compound & space group & case & functional & volume per atom [Å³ per atom] & experimental value \\
\hline
Ge1 Si6 Sn3 & R3m, No. 160 & - & HSEsol & 24.0 & - \\
Nb6W5Ni & Immm & - & r²SCAN & 16.5 & - \\
Cd1 Mg2 S5 Zn2 & R3m, No. 160 & - & GGA-PBEsol & 21.6 & - \\
As1 La1 Pt3 & P4/nmm, No. 129 & - & r²SCAN & 19.3 & - \\
Pt2 Sc1 Si2 & C2/m, No. 12 & - & HSE12 & 16.3 & - \\
Na2LaNpS4 & P2/m & - & r²SCAN & 24.9 & - \\
C₁₆H₁₉FO & P2₁, No. 4 & - & r²SCAN+rVV10 & 8.2 & - \\
In7 Pt3 & Im3̄m, No. 229 & - & r²SCAN & 21.5 & volume = 20.95 Å³/atom (293 K, diffraction) \\
La2 O6 Sn1 Sr1 & R3̄, No. 148 & - & r²SCAN & 15.6 & - \\
RbLiTeO₃·2H₂O & P1, No. 1 & - & r²SCAN & 13.3 & - \\
Fe1 La1 O5 Sn1 & Pna2₁, No. 33 & - & r²SCAN+U+rVV10 & 13.1 & - \\
Ba3 P4 Pd1 & Immm, No. 71 & - & r²SCAN+rVV10 & 27.3 & - \\
4H-SnS₂ & - & - & optB86b-vdW & 23.1 & - \\
Ag1 Cl1 S1 & Cm, No. 8 & - & r²SCAN+rVV10 & 22.7 & - \\
C₄₀H₆₀N₂O₆ & P1̄, No. 2 & at p = 2 GPa & rVV10 & 7.2 & C40H60N2O6 (P-1) at ambient pressure: volume = 8.25 Å³/atom (120 K, diffraction) \\
Ag1 Au3 Se1 Te1 & Cm, No. 8 & - & rVV10 & 26.6 & - \\